Calculated properties

L12 Fe₃Ga(110) surface, a half layer of Fe termination above FeGa by r2SCAN -> surface energy σ 2.3 J/m²
Hf₂Co₃Si₄(100) surface (space group #60), Co termination above Si by r2SCAN -> vacuum work function 4.3 eV
scheelite-type ScVO4 (space group I41/a), -0.75% biaxial strain in the (001) plane by PBEsol+U -> strain energy 1.444 meV atom⁻¹, mean in-plane stress σ∥ (positive = tensile) -2.695 GPa
K₃Cu₃P₂ (space group #166) by r²SCAN + SOC (remark: The undoped crystal's own electrons and holes change the coefficient by 10 μV/K or more up to 10¹⁸ per cm³ at 900 K, and the second set's often at heavier doping and lower temperature too. Those values hang on the gap, and on giving electrons and holes the same relaxation time. r2SCAN usually makes a gap too narrow. HSE06 gives these bands a gap of 2.08 eV) -> ratio of a-axis electrical conductivity to relaxation time at 900 K without doping 0.0031 ×10¹⁸ per Ω m s, intrinsic σ/τ along c at 900 K 0.0016 ×10¹⁸ per Ω m s
Mg₂Ni₃Si(0001) surface (space group #166), a half layer of Si termination above Mg by r2SCAN -> surface energy σ 1.9 J/m²
AgMnTiS₄ (space group #74) by HSE06 -> theoretical energy band gap 0.0 eV
trigonal SrZn₂As₂ (10-11)/tetragonal K₂PtCl₄ (111) by r²SCAN+rVV10 -> work of interfacial separation 0.36 J/m², shortest interatomic distance across the interface 2.95 Å, interfacial dipole -0.29 eV
In₃AsSb₂ (space group #8), +0.8% uniaxial strain along [010] by SG4 -> DOS within ~0.2 eV of EF 0.404 states/eV per atom
La2Pd6Al (space group R-3m) by r2SCAN -> lanthanum electric field gradient (Vzz) -1.13 ×10²¹ V/m², EFG asymmetry parameter η at the La site 0.00, abs(CQ) for La 5.63 MHz, highest ν_NQR(La) 1.21 MHz, palladium electric field gradient (Vzz) -10.6 ×10²¹ V/m², EFG asymmetry parameter η at the Pd site 0.78
ZnCo₃Fe₈O₁₆ (space group #115) by Boltzmann equation in r²SCAN+U -> relative contribution of phonon coherences to the lattice thermal conductivity at 300 K (BTE, r2SCAN+U) 3.00 %, mean phonon Γ/ω at 300 K (r2SCAN+U BTE) 1.80 %
fluorite thorium(IV) oxide by HSE06 -> theoretical smallest valence-to-conduction band separation at the same k-point 6.25 eV; vs measured: band gap 6.0 eV (fluorite)
Co₂NiAl (space group #119) by PBEsol+DMFT -> largest screened d-shell local moment in the paramagnetic phase 0.861 Bohr magnetons, largest instantaneous d-shell magnetic moment 1.587 Bohr magnetons
platinum monosilicide (space group #140) by r2SCAN -> Bader volume averaged over Pt sites 27.5 Å³, Bader volume averaged over Si sites 10.3 Å³
ScInGa₂N₄ (space group #8) by HSE06 -> theoretical energy band gap 2.5 eV
RbCu₂TeSe (space group #107) by r2SCAN -> ΔEf -0.6 eV atom⁻¹
KIrCl₆ (space group #15) by r²SCAN+rVV10 -> volume per atom 26 Å³ per atom
Ac₂AgUS₆ (space group #146) by r²SCAN+rVV10 -> distance to the convex hull 88 meV atom⁻¹, cohesive energy of the solid 5.34 eV atom⁻¹, ρ 6.38 g cm⁻³, E_form (SOC) -1.818 eV atom⁻¹
ZnIn₅S₈ (space group #216) by r2SCAN -> plasma frequency 2.91 eV, √⟨v_F²⟩ 6.00 ×10⁵ m/s, bulk resistivity × electron mean free path 35.4 ×10⁻¹⁶ Ω m²
CsRb₃P₂Br₁₀ (space group #25) by PBEsol -> volume per atom 35 Å³ per atom
Sr₁₁LaFe₆Mo₆O₃₆ (space group #1) by r²SCAN+U shifted to the HSE06 gap -> 589 nm refractive index along an indicatrix axis inclined at 39° to a 2.04, 589 nm refractive index for polarization 28° off the c-axis 2.10, index of refraction at 44° to the b-axis for a wavelength of 589 nm 2.37
C₁₀H₈O₅ (space group #2) by r²SCAN+rVV10 -> electron effective mass 7.20 m_e
Tl₃RhO₃ (space group #11) by r²SCAN+rVV10 -> DOS(EF) 0.049 per eV per atom
Ta₁₂WO₃₃ (space group #5) by r2SCAN -> nearest-neighbour W–O distance 1.77 Å, nearest-neighbour Ta–O distance 1.79 Å
a-Si₀.₈₉₃B₀.₁₀₇:H (16 at.% H, 2.284 g/cm3) by r²SCAN+rVV10 (remark: a learned potential made the glass) -> elastic modulus 109.737 GPa, average coordination number 4.085, average distance between bonded atoms 2.287 Å, formation energy per atom (E_form) 0.254 eV atom⁻¹, p 1.613 GPa